DFT results

Compound & Symmetry & Method & Result & experiment \\
\hline
HgAs2 & C2/m & r2SCAN+rVV10 & unscreened plasma energy of the conduction electrons 2.43 eV; minimum unscreened plasma energy over polarizations 1.86 eV; lowest-energy plasmon 15.28 eV; solar absorptance at zero transmittance 52 %; daylight transmittance of a 10 nm film 22 %; spectral width of the hyperbolic regime 0.00 eV & - \\
Sr$_{2}$IrZn$_{3}$Sn$_{4}$ & P$\bar{4}$m2 & r2SCAN & unscreened plasma energy of the conduction electrons 4.95 eV; minimum unscreened plasma energy over polarizations 3.15 eV; lowest-energy plasmon 12.55 eV; negative of the ratio of the real to the imaginary part of the permittivity at 633 nm 0.05; solar absorptance at zero transmittance 38 %; daylight transmittance of a 10 nm film 27 % & - \\
Ti$_{4}$Ir$_{2}$Zn$_{3}$ & C2/m & r2SCAN & unscreened plasma energy of the conduction electrons 2.80 eV; minimum unscreened plasma energy over polarizations 2.34 eV; lowest-energy plasmon 15.10 eV; solar absorptance at zero transmittance 45 %; daylight transmittance of a 10 nm film 25 %; spectral width of the hyperbolic regime 0.00 eV & - \\
Pt$_{2}$Ag$_{7}$Au$_{2}$ & C2/m & r2SCAN & unscreened plasma energy of the conduction electrons 5.20 eV; minimum unscreened plasma energy over polarizations 4.78 eV; negative of the ratio of the real to the imaginary part of the permittivity at 633 nm 0.56; solar absorptance at zero transmittance 33 %; daylight transmittance of a 10 nm film 30 %; spectral width of the hyperbolic regime 0.00 eV & - \\
CaMgPt$_{2}$Ge$_{2}$ & P$\bar{3}$m1 & r2SCAN & unscreened plasma energy of the conduction electrons 5.81 eV; minimum unscreened plasma energy over polarizations 3.23 eV; lowest-energy plasmon 15.58 eV; negative of the ratio of the real to the imaginary part of the permittivity at 633 nm 0.47; solar absorptance at zero transmittance 41 %; daylight transmittance of a 10 nm film 46 % & - \\
AgAuZn6 & P-6m2 & r2SCAN & unscreened plasma energy of the conduction electrons 8.48 eV; minimum unscreened plasma energy over polarizations 8.40 eV; lowest-energy plasmon 12.50 eV; negative of the ratio of the real to the imaginary part of the permittivity at 633 nm 0.17; solar absorptance at zero transmittance 23 %; daylight transmittance of a 10 nm film 13 % & - \\
RuRh$_{6}$Pd & P4/mmm & r2SCAN & unscreened plasma energy of the conduction electrons 7.13 eV; minimum unscreened plasma energy over polarizations 6.13 eV; lowest-energy plasmon 9.03 eV; negative of the ratio of the real to the imaginary part of the permittivity at 633 nm 1.1; solar absorptance at zero transmittance 17 %; daylight transmittance of a 10 nm film 10 % & - \\
MgPd$_{6}$P & R$\bar{3}$ & r2SCAN & unscreened plasma energy of the conduction electrons 5.03 eV; minimum unscreened plasma energy over polarizations 4.92 eV; negative of the ratio of the real to the imaginary part of the permittivity at 633 nm 0.30; solar absorptance at zero transmittance 40 %; daylight transmittance of a 10 nm film 32 %; spectral width of the hyperbolic regime 0.00 eV & - \\
Mg4Rh3Zn & I4/mmm & r2SCAN & unscreened plasma energy of the conduction electrons 4.97 eV; minimum unscreened plasma energy over polarizations 4.91 eV; lowest-energy plasmon 14.53 eV; negative of the ratio of the real to the imaginary part of the permittivity at 633 nm 0.79; solar absorptance at zero transmittance 34 %; daylight transmittance of a 10 nm film 33 % & - \\
Mg5CuGa4 & P4/mmm & r2SCAN & unscreened plasma energy of the conduction electrons 8.68 eV; minimum unscreened plasma energy over polarizations 7.98 eV; lowest-energy plasmon 13.04 eV; negative of the ratio of the real to the imaginary part of the permittivity at 633 nm 2.4; solar absorptance at zero transmittance 14 %; daylight transmittance of a 10 nm film 25 % & - \\
Y$_{8}$PtTe$_{4}$S$_{3}$ & R$\bar{3}$m & r2SCAN+rVV10 & unscreened plasma energy of the conduction electrons 2.25 eV; lowest-energy plasmon 16.25 eV; solar absorptance at zero transmittance 58 %; daylight transmittance of a 10 nm film 55 %; spectral width of the hyperbolic regime 0.00 eV; mean ε2 over 800–2500 nm (interband only, no Drude term) 20 & - \\
Rh$_{3}$Pt$_{5}$ & P4/mmm & r2SCAN & unscreened plasma energy of the conduction electrons 6.46 eV; minimum unscreened plasma energy over polarizations 5.43 eV; negative of the ratio of the real to the imaginary part of the permittivity at 633 nm 0.98; solar absorptance at zero transmittance 19 %; daylight transmittance of a 10 nm film 14 %; spectral width of the hyperbolic regime 0.00 eV & - \\
Sr$_{2}$CuOsO$_{6}$ & I4/m & r2SCAN+U & unscreened plasma energy of the conduction electrons 1.63 eV; minimum unscreened plasma energy over polarizations 1.43 eV; lowest-energy plasmon 0.79 eV; spectral width of the transmission window above the plasmon 0.23 eV; solar absorptance at zero transmittance 78 %; daylight transmittance of a 10 nm film 69 % & - \\
Ag$_{5}$Ga$_{2}$Al$_{4}$ & C2/m & r2SCAN & unscreened plasma energy of the conduction electrons 5.11 eV; minimum unscreened plasma energy over polarizations 4.55 eV; lowest-energy plasmon 11.09 eV; negative of the ratio of the real to the imaginary part of the permittivity at 633 nm 0.86; solar absorptance at zero transmittance 25 %; daylight transmittance of a 10 nm film 16 % & - \\
Ni$_{6}$Ge$_{2}$Sb & P$\bar{6}$2m & r2SCAN & unscreened plasma energy of the conduction electrons 4.08 eV; minimum unscreened plasma energy over polarizations 3.95 eV; lowest-energy plasmon 19.92 eV; negative of the ratio of the real to the imaginary part of the permittivity at 633 nm 0.28; solar absorptance at zero transmittance 43 %; daylight transmittance of a 10 nm film 32 % & - \\
Co$_{2}$MoSi & P4/mmm & r2SCAN & unscreened plasma energy of the conduction electrons 5.58 eV; minimum unscreened plasma energy over polarizations 4.24 eV; lowest-energy plasmon 22.34 eV; solar absorptance at zero transmittance 42 %; daylight transmittance of a 10 nm film 14 %; spectral width of the hyperbolic regime 0.00 eV & - \\
LaCo$_{3}$Cu$_{2}$ & P6/mmm & r2SCAN & unscreened plasma energy of the conduction electrons 2.84 eV; minimum unscreened plasma energy over polarizations 2.60 eV; lowest-energy plasmon 10.27 eV; solar absorptance at zero transmittance 42 %; daylight transmittance of a 10 nm film 17 %; spectral width of the hyperbolic regime 0.00 eV & - \\
IrZn$_{2}$ & Cmcm & r2SCAN & unscreened plasma energy of the conduction electrons 5.22 eV; minimum unscreened plasma energy over polarizations 4.06 eV; lowest-energy plasmon 18.18 eV; solar absorptance at zero transmittance 44 %; daylight transmittance of a 10 nm film 25 %; spectral width of the hyperbolic regime 0.00 eV & - \\
La$_{3}$In$_{3}$AlGe$_{2}$ & P$\bar{6}$2m & r2SCAN & unscreened plasma energy of the conduction electrons 1.97 eV; minimum unscreened plasma energy over polarizations 1.84 eV; lowest-energy plasmon 13.09 eV; solar absorptance at zero transmittance 39 %; daylight transmittance of a 10 nm film 17 %; spectral width of the hyperbolic regime 0.00 eV & - \\
Sc$_{2}$Pd$_{2}$Au & P4/mbm & r2SCAN & unscreened plasma energy of the conduction electrons 4.02 eV; minimum unscreened plasma energy over polarizations 3.90 eV; lowest-energy plasmon 10.84 eV; negative of the ratio of the real to the imaginary part of the permittivity at 633 nm 0.12; solar absorptance at zero transmittance 42 %; daylight transmittance of a 10 nm film 36 % & - \\
In & I41/acd & r2SCAN & unscreened plasma energy of the conduction electrons 7.68 eV; minimum unscreened plasma energy over polarizations 7.56 eV; lowest-energy plasmon 11.02 eV; negative of the ratio of the real to the imaginary part of the permittivity at 633 nm 2.2; solar absorptance at zero transmittance 11 %; daylight transmittance of a 10 nm film 17 % & In (I4/mmm): plasma energy = 10.9 eV (unrestricted Drude plus two-Lorentz fit) \\
CrCoAs2 & P-3m1 & r2SCAN & unscreened plasma energy of the conduction electrons 4.70 eV; minimum unscreened plasma energy over polarizations 4.20 eV; lowest-energy plasmon 19.94 eV; solar absorptance at zero transmittance 49 %; daylight transmittance of a 10 nm film 32 %; spectral width of the hyperbolic regime 0.00 eV & - \\
Pd$_{6}$PtGe & Cmmm & r2SCAN & unscreened plasma energy of the conduction electrons 3.98 eV; minimum unscreened plasma energy over polarizations 3.72 eV; negative of the ratio of the real to the imaginary part of the permittivity at 633 nm 0.41; solar absorptance at zero transmittance 33 %; daylight transmittance of a 10 nm film 23 %; spectral width of the hyperbolic regime 0.00 eV & - \\
MgAgAu4Zn2 & R-3m & r2SCAN & unscreened plasma energy of the conduction electrons 8.14 eV; minimum unscreened plasma energy over polarizations 7.29 eV; negative of the ratio of the real to the imaginary part of the permittivity at 633 nm 1.5; solar absorptance at zero transmittance 18 %; daylight transmittance of a 10 nm film 28 %; spectral width of the hyperbolic regime 0.00 eV & - \\